DFT (r2SCAN) predicts that LaIrPdSb2 in P4/nmm (uniaxially strained by -1.5% along [001]) has a lattice constant a of 4.664 Å, a lattice constant c of 10.28 Å, a density of 10.12 g/cm³, a mean distance to the nearest neighbour of 2.790 Å, a shortest distance from Ir to its first shell of neighbours of 2.587 Å and a longest distance from Ir to its first shell of neighbours of 2.615 Å.
DFT (r2SCAN) predicts that Pd5AuCu8 in Amm2 (under an applied pressure of 10 GPa) has a lattice constant a of 3.971 Å, a lattice constant b of 3.973 Å, a lattice constant c of 22.21 Å, a density of 11.72 g/cm³, a mean distance to the nearest neighbour of 2.472 Å and a shortest distance from Cu to its first shell of neighbours of 2.402 Å.
hybrid DFT (HSE06) predicts that HfTiFe3As2 in R3m has a lattice constant a of 4.018 Å, a lattice constant c of 19.89 Å, a density of 9.741 g/cm³ and a mean distance to the nearest neighbour of 2.442 Å.
DFT-PBE predicts that NiWO4 in P2/c has a lattice constant a of 4.613 Å, a lattice constant c of 4.951 Å and a cell angle β of 90.04 degrees. Measurements on NiWO4 (P2/c) find a = 4.599, c = 4.907 Å (monoclinic wolframite, diffraction, on the paper's own axes).
HSE06+D3 gives BH3S in Pmc21 a lattice constant a of 3.047 Å and a lattice constant b of 7.629 Å.
DFT-PBEsol predicts that Co2Ag in I4/mmm has a lattice constant a of 2.664 Å, a lattice constant c of 10.63 Å, a density of 9.938 g/cm³, a mean distance to the nearest neighbour of 2.443 Å and a mean distance from Ag to its 12 nearest neighbours of 2.705 Å.
DFT-PBEsol predicts that HfAu3 in Pmmn has a lattice constant a of 4.787 Å, a lattice constant b of 6.000 Å and a lattice constant c of 4.890 Å.
DFT (r2SCAN) gives SrTiSb in I4/mmm (-0.5% equibiaxial strain in (110)) a lattice constant a of 4.377 Å, a lattice constant c of 17.20 Å, a density of 5.187 g/cm³, a mean distance to the nearest neighbour of 3.021 Å, a shortest distance from Sb to its first shell of neighbours of 2.910 Å and a longest distance from Sb to its first shell of neighbours of 3.262 Å.
DFT (r2SCAN) predicts that Mg2HgZn2O5 in R3m (under an applied pressure of 6 GPa) has a lattice constant a of 3.212 Å, a lattice constant c of 40.98 Å, a density of 6.258 g/cm³, a mean distance to the nearest neighbour of 1.955 Å, a shortest distance from O to its first shell of neighbours of 1.903 Å and a longest distance from O to its first shell of neighbours of 2.198 Å.
DFT (r2SCAN) predicts that SrNi2F6 in P-31m has a lattice constant a of 5.233 Å, a lattice constant c of 5.244 Å, a density of 4.260 g/cm³ and a mean distance to the nearest neighbour of 2.052 Å.
r2SCAN+rVV10 gives TiSn2Pt2Se10 in P3m1 a lattice constant a of 3.742 Å, a lattice constant c of 29.05 Å, a density of 6.905 g/cm³ and a mean distance to the nearest neighbour of 2.603 Å.
DFT (r2SCAN) gives CsPd2H in Fd-3m a lattice constant a of 8.452 Å, a density of 7.629 g/cm³ and a mean distance to the nearest neighbour of 2.248 Å.
r2SCAN+rVV10 predicts that Cr2AlInSe6 in Cm (no spin) has a lattice constant a of 17.48 Å, a lattice constant b of 3.630 Å, a lattice constant c of 6.636 Å, a density of 5.723 g/cm³ and a mean distance to the nearest neighbour of 2.427 Å.
DFT (r2SCAN) gives ordered Zr0.25Ti0.75O2 in Pm (uniaxially strained by +2.4% along [010]) a lattice constant a of 4.914 Å, a lattice constant b of 3.123 Å, a lattice constant c of 9.638 Å, a density of 4.074 g/cm³, a mean distance to the nearest neighbour of 1.948 Å and a shortest distance from Ti to its first shell of neighbours of 1.879 Å.
DFT (r2SCAN) gives NbRh2Hg in I4/mmm (-1% equibiaxial strain in (001)) a lattice constant a of 4.104 Å, a lattice constant c of 7.507 Å, a density of 13.11 g/cm³, a mean distance to the nearest neighbour of 2.781 Å, a shortest distance from Nb to its first shell of neighbours of 2.781 Å and a longest distance from Nb to its first shell of neighbours of 2.902 Å.